How well do first-principles methods describe ErPt3 (Pm-3m)?

Volume: calculated: PBE+D3 16.62 Å³/atom; PBE0 16.73 Å³/atom; DFT-HSE06 16.73 Å³/atom; vdW-DF2 19.05 Å³/atom; SCAN 16.33 Å³/atom; DFT (LDA) 16.07 Å³/atom; revPBE 17.49 Å³/atom; r2SCAN+rVV10 16.58 Å³/atom; rVV10 17.8 Å³/atom; DFT-PBEsol 16.46 Å³/atom; DFT-r2SCAN 16.81 Å³/atom; B3LYP 17.71 Å³/atom; revPBE+D3 16.36 Å³/atom; DFT-PBE 17.21 Å³/atom | expt.: 16.63 Å³/atom (diffraction)
Lattice constant a: calculated: PBE0 4.06 Å; DFT-HSE06 4.06 Å; DFT-PBE 4.099 Å; r2SCAN+rVV10 4.048 Å; rev-vdW-DF2 4.073 Å; RPBE 4.129 Å; r2SCAN+D4 4.055 Å; optB86b-vdW 4.07 Å; DFT-r2SCAN 4.066 Å; DFT (LDA) 4.006 Å; optB88-vdW 4.101 Å; r2SCAN+D3 4.045 Å; DFT-PBEsol 4.038 Å; PBE+D3 4.051 Å | expt.: 4.052 Å (X-ray powder diffraction); 4.05 Å (ordered Cu3Au type)
Formation energy: calculated: rev-vdW-DF2 -1.09 eV/atom; rVV10 -1.052 eV/atom; RPA, on the r2SCAN structure -1.1 eV/atom; DFT-PBEsol -1.069 eV/atom; DFT-r2SCAN -1.155 eV/atom; DFT (LDA) -1.104 eV/atom; LAK -1.08 eV/atom; BLYP -1.108 eV/atom; vdW-DF2 -1.106 eV/atom; DFT-PBE -1.045 eV/atom; optB88-vdW -1.113 eV/atom; AM05 -1.049 eV/atom; HSE06+D3 -1.23 eV/atom; vdW-DF3-opt2 -1.094 eV/atom | expt.: -374.4 kJ/mol, or -0.9701 eV/atom (formation enthalpy, powder, direct synthesis calorimetry); -370 kJ/mol, or -0.97 eV per atom (formation enthalpy, by direct synthesis calorimetry)